First-principles data

Compound & Symmetry & System & Functional & Remark & Result & experiment \\
\hline
amorphous Zr55Ta31Nb7Ti7 oxide & - & - & r2SCAN+rVV10 & a learned potential made the glass & mean Born charge (Nb) 5.76 e; mean Born charge (O) -2.54 e; mean Born charge (Ta) 6.01 e; mean Born charge (Ti) 4.89 e; mean Born charge (Zr) 5.42 e & - \\
Sr16Cu8O23 & P-1 & - & r2SCAN & - & nearest neighbours (Cu–O) 1.88 Å; nearest neighbours (Sr–O) 2.46 Å & - \\
Sr2MgAg2 & C2/m & - & r2SCAN & - & interband ε2 (0.5 eV) 96; interband ε2 (0.75 eV) 52; interband ε2 (1 eV) 31; interband ε2 (1.25 eV) 21; interband ε2 (1.5 eV) 15; interband ε2 (2 eV) 7.7 & - \\
MnInTeO6 & Pc & - & r2SCAN+U and HSE06 & - & elastic constant (C46) -20.8 GPa & - \\
RbTl3Ce2S6 & C2/m & - & r2SCAN+rVV10 shifted to the HSE06 gap & - & refractive index at long wavelengths 2.69; electronic permittivity 7.25; refractive index at 589 nm 2.77; birefringence at long wavelengths 0.351; birefringence at 589 nm 0.158; onset of direct absorption at 1 per μm 1.51 eV & - \\
Al8Si & I4/mmm & - & r2SCAN & - & permittivity at 633 nm (ε1) -52; permittivity at 633 nm (ε2) 38 & - \\
CsCuUS4 & P21/m & - & r2SCAN+rVV10 & - & sizes of spin moments (with spin-orbit coupling, U) 1.24 μB; net spin moment (with spin-orbit coupling) 1.17 μB per formula unit & - \\
Ni3Au3Sn2 & Pm & +0.8% biaxial strain in the (001) plane & PBEsol & - & volume 15.4 Å³/atom & - \\
Ca2RuO5 & C2/c & - & r2SCAN & - & formation energy -2.14 eV/atom & - \\
TiRh5 & Cmmm & ε_[001] = +2%, uniaxial & HISS & - & volume 13.7 Å³/atom & - \\
In5As2Sb3 & Imm2 & under biaxial strain of -1.5% in the (001) plane & r2SCAN+D4 & - & energy relative to the unstrained cell 3.169 meV/atom; mean in-plane stress, positive in tension -1.074 GPa & - \\
Ga2TeS2 & I41md & Te_Ga, in the growth regime where the defect forms most readily & r2SCAN+rVV10 with HSE06 band edges & further charges may be stable & formation energy with Fermi level at valence band top (charge -3) 7.65 eV & - \\
PbLu2UO8 & I-4m2 & - & HSE06 & - & volume 12.0 Å³/atom & - \\
Mg4TeSe3 & Pm-3m & under biaxial strain of -1% in the (111) plane & HISS & - & lowest optical phonon at the zone centre (negative if imaginary) 62.24 cm⁻¹ & - \\
MgCd2Hg2Te5 & R3m & +1% biaxial strain in the (0001) plane & PBEsol & - & lowest optical phonon at the zone centre (negative if imaginary) 16.81 cm⁻¹ & - \\
YMgInGa & Pmmm & - & r2SCAN & - & interband ε2 (0.5 eV) 24; interband ε2 (0.75 eV) 22; interband ε2 (1 eV) 19; interband ε2 (1.25 eV) 24; interband ε2 (1.5 eV) 39; interband ε2 (2 eV) 31 & - \\
CsRb2CeI8 & P2/m & - & r2SCAN+rVV10 & - & electrons per atom (filled shells, I 5p) 5.3; band centre from the Fermi level (filled shells, I 5p) -1.95 eV & - \\
Ca2Ga2O5 & Ima2 & neutral V_Ga, Ga-rich growth, Wyckoff site 4b at x = 0.25, y = 0.57, z = 0.04 & r2SCAN & - & formation energy 7.30 eV & - \\
HgCd3Te4 & P-4m2 & at 300 K & r2SCAN+rVV10 & - & median free path (heat carriers) 15 nm; median speed (heat carriers) 1.5 km/s; median lifetime (heat carriers) 9.2 ps & - \\
BiAlTeO6 & P312 & conduction-band electrons & r2SCAN + spin-orbit coupling & - & highest power factor over relaxation time (with a coefficient of at least 100 microvolt per K, 300 K) 4.7 ×10¹⁰ W/(m K² s) & - \\
gallium antimonate & Cmmm & - & r2SCAN & - & bulk modulus 210 GPa & - \\
KSrScCl6 & P-31c & - & r2SCAN + spin-orbit coupling & - & valence spin splitting 0.00 meV; valence spin splitting coefficient α 0.00 eV Å; conduction spin splitting 0.00 meV; conduction spin splitting coefficient α 0.00 eV Å & - \\
HgCdSeS & R3m & In_Cd & HSE06 & - & transition level above valence band (+1/0) 0.69 eV; transition level below conduction band (+1/0) 0.00 eV & - \\
LiCa2Mg2AlN4 & C2/m & - & r2SCAN+U ΔSCF, scaled to measurement & - & estimated energy of Ce³⁺'s lowest 4f-5d absorption 1.68 eV & - \\
YMnF5 & C2/c & - & r2SCAN+U & - & mean electron effective mass 0.65 m_e & - \\
CsSr2PuO5 & Immm & - & r2SCAN & - & energy above hull 3 meV/atom; cohesive energy 5.30 eV/atom; density 6.41 g/cm³; formation energy with spin-orbit coupling -2.915 eV/atom & - \\
eta-manganese(II) nitride & - & - & r2SCAN & - & field gradient Vzz (N) -0.82 ×10²¹ V/m²; field gradient's asymmetry (N) 0.00; quadrupole coupling size (N) 0.407 MHz; highest NQR line (N) 0.305 MHz & - \\
potassium tetrathiovanadate & Pnma & - & r2SCAN+rVV10 & - & energy above hull 0.0 meV/atom; cohesive energy 3.89 eV/atom; density 2.29 g/cm³ & - \\
Cu3Mg5CoO9 & P-1 & - & HSE06 & - & density 4.96 g/cm³; energy above competing phases 38 meV/atom & - \\
silver niobate & Pm-3m & - & r2SCAN & - & volume 12.4 Å³/atom & AgNbO3 (Pbcm): volume = 12.15 Å³/atom (292 K, diffraction) \\
Na2OsO5 & Cc & - & r2SCAN & - & hole mass (along b) 6.7 m_e; hole mass (at 4° from c) 9.5 m_e & - \\
Hf2Ni2Cu2InAl & P-4m2 & - & r2SCAN & - & colour CIELAB (L*) 70; colour CIELAB (a*) 5; colour CIELAB (b*) 4; colour CIELAB (C*) 7 & - \\